1. RuNd3O7 (space group #38): DFT-r2SCAN electron density of states mass 2.6 m_e, effective density of conduction states at 300 K 1e+20 per cm³, distance to the next conduction band of its spin 0.00 eV, hole mass 38 m_e, hole density of states mass 14 m_e, effective density of valence states at 300 K 1.3e+21 per cm³
2. Zn3Au5Y4 (space group #6): DFT-r2SCAN states at the Fermi level per eV per atom of its element (Y 4d) 0.92, states at the Fermi level per eV per atom of its element (Au 5d) 0.057, states at the Fermi level per eV per atom of its element (Zn 3d) 0.007
3. Ge2Sb2Te5(0001) on cubic GeTe(111): r2SCAN+rVV10 with HSE06 band edges valence offset (film less substrate) -0.420 eV, conduction offset (film less substrate) -0.369 eV
4. Rb2Pt(H2O2)(CN)4 (space group #15): DFT-r2SCAN elastic constant (C44) 6.0 GPa, elastic constant (C55) 7.9 GPa, elastic constant (C66) 9.7 GPa, elastic constant (C15) 1.2 GPa, elastic constant (C25) -1.9 GPa, elastic constant (C35) -0.9 GPa
5. Ba2PtZn6Al (space group R-3m): DFT-r2SCAN electrons per atom (filled shells, Ba 5p) 6.0, band centre from the Fermi level (filled shells, Ba 5p) -14.09 eV, electrons per atom (filled shells, Pt 5d) 9.4, band centre from the Fermi level (filled shells, Pt 5d) -3.58 eV, electrons per atom (filled shells, Zn 3d) 10, band centre from the Fermi level (filled shells, Zn 3d) -7.52 eV
6. zinc-blende GaAs (space group F-43m): revPBE+D3 isotropic shear modulus 43.2 GPa, isotropic Young's modulus 108 GPa, isotropic Poisson's ratio 0.245, elastic constant C11 109 GPa, elastic constant C12 51.0 GPa, elastic constant C13 51.0 GPa [observed: shear modulus 46.6 GPa, Young's modulus 124 GPa, Poisson's ratio 0.24, C11 118.8 GPa (single crystal, 300 K), C12 53.2 GPa (zincblende, single crystal, pure)]
7. Ca3HfPt4 (space group P4/mmm): DFT-r2SCAN nearest neighbours (Hf–Pt) 2.80 Å, nearest neighbours (Ca–Pt) 2.97 Å
8. CuZnW2O8 (space group P1), at 600 K: DFT-r2SCAN median speed (heat carriers along the worst direction) 1.5 km/s, median lifetime (heat carriers along the worst direction) 3.7 ps